Simulation summary

With DFT (PBEsol), we obtain for orthorhombic perovskite lanthanum gallate a cell volume per atom of 11.7 Å³/atom. When it is measured, the volume is 11.74 Å³/atom (diffraction).